First-principles data

We ran DFT-r2SCAN on Pb2RuF8 in C2/m and found that its density-of-states mass of conduction electrons is 25 mₑ, its Nc at 300 K is 3.2e+21 cm^-3, its energy separation to the next conduction band of the same spin is 0.00 eV, its effective mass of a hole (m*h) is 6.3 mₑ, its hole density-of-states effective mass is 6.4 mₑ and its effective valence band density of states (300 K) is 4.1e+20 cm^-3. When NbCrGa in Amm2 is calculated with DFT-r2SCAN, the atomic volume is 15.1 Å³/atom. When LaCo3Zn2 in P6/mmm is calculated with DFT-r2SCAN, the CIELAB lightness L* is 78, the a* is -1, the CIE 1976 b* coordinate is 1 and the colour coordinate C* (CIELAB) is 1. When the (110) surface of LuCrO4 in I41/amd (9.9 Å film) is calculated with DFT-r2SCAN, the work function Φ is 5.15 eV. When CaAu2GeS2Se2 in P21212 is calculated with DFT-r2SCAN, the direction-averaged hole mass mh (harmonic mean) is 0.623 mₑ. We ran DFT-r2SCAN on AuInAl in P4/nmm and found that its atomic volume is 20.6 Å³/atom. When C20H28N8Na2NiO6 in P-1 is calculated with r2SCAN+rVV10, the mean Na Bader volume is 8.8 Å3, the mean Ni Bader volume is 8.4 Å3, the mean C Bader volume is 8.7 Å3, the mean O Bader volume is 16.0 Å3, the mean N Bader volume is 17.4 Å3 and the mean H Bader volume is 6.8 Å3. When LaPdCuGe2 in P4/nmm is calculated with DFT-r2SCAN, the unscreened Drude plasma frequency ħω_p is 5.00 eV, the unscreened plasma energy (minimum over polarisation directions) is 3.98 eV, the lowest plasmon energy is 13.79 eV, the plasmonic quality factor −ε1/ε2 at 633 nm is 0.09, the solar absorptance αs (opaque) is 42 % and the luminous transmittance of a 10 nm thick film is 35 %. When Cs2PbCl6 (100) covered by NbP (001) is calculated with r2SCAN+rVV10 with HSE06 band edges (remark: this method failed a lab check: a barrier's change between two metals on one substrate), the Schottky barrier height for holes is 2.57 eV. When CuZrF6 in I4/mmm is calculated with DFT-HSE06, the calculated bandgap energy is 4.42 eV. When electrons in Al3AsTe3 in Cm is calculated with r2SCAN+SOC (remark: The undoped crystal's own electrons and holes change the coefficient by 10 μV/K or more up to 10¹⁸ per cm³ at 900 K, and the second set's often at heavier doping and lower temperature too. Those values hang on the gap, and on giving electrons and holes the same relaxation time. r2SCAN usually makes a gap too narrow. HSE06 gives these bands a gap of 1.13 eV), the Seebeck coefficient α for a doping density of 1e+18/cm³ at 900 K is -411 μV/K, the Seebeck coefficient α for a doping density of 1e+19/cm³ at 900 K is -438 μV/K, the Seebeck coefficient α for a doping density of 1e+20/cm³ at 900 K is -254 μV/K and the Seebeck coefficient α for a doping density of 1e+21/cm³ at 900 K is -110 μV/K. When Li2O2 in P-6m2 is calculated with DFT-r2SCAN, the highest phonon frequency ω_max is 843 1/cm, the DOS-weighted average phonon frequency ωav is 401 1/cm, the θD (from mean phonon frequency) is 769 K, the largest gap in the vibrational density of states (VDOS) is 123 1/cm, the zero-point vibrational energy is 74.6 meV atom⁻¹ and the cV(298 K) is 1.59 J/g·K. When Pr(HF)(BF4)2F in P21/m is calculated with DFT-r2SCAN, the stiffness matrix element C11 is 54.9 GPa, the stiffness matrix element C12 is 27.2 GPa, the stiffness matrix element C13 is 30.0 GPa, the stiffness matrix element C22 is 76.1 GPa, the stiffness matrix element C23 is 41.4 GPa and the stiffness matrix element C33 is 58.5 GPa. When NiAs-type MoN in P63/mmc is calculated with DFT-r2SCAN, the shear modulus is 236 GPa, the Young's modulus of elasticity is 585 GPa, the Poisson's ratio is 0.24, the ρ_calc is 9.17 g cm⁻³, the bulk modulus B is 369 GPa and the universal anisotropic index is 0.17. As measured, MoN (P63mc) has a shear modulus of 190 GPa (ultrasonic sound velocities). As measured, MoN (hexagonal) has a density of 9.18 g/cm³ (theoretical (full) density). As measured, MoN (δ, hexagonal) has a bulk modulus of 345 GPa. When a Fe-for-La substitution in melt-quenched amorphous La2O3 (site-averaged) is calculated with DFT-HSE06 (remark: this method missed its lab check; a learned potential made the glass; only 1 of 5 sites gave a value), the vertical trap level above the valence band edge for q = 0 → +1 is -0.02 eV and the E_CBM − ε_vert(0→+1) is 4.83 eV. When orthorhombic LaScO3 in Pnma (+1.6% isotropic strain within the (001) plane) is calculated with DFT-r2SCAN, the calculated minimum direct band gap is 4.535 eV. When unstrained LaScO3 (Pnma) is measured, the band gap is 6.0 eV (onset of optical conductivity).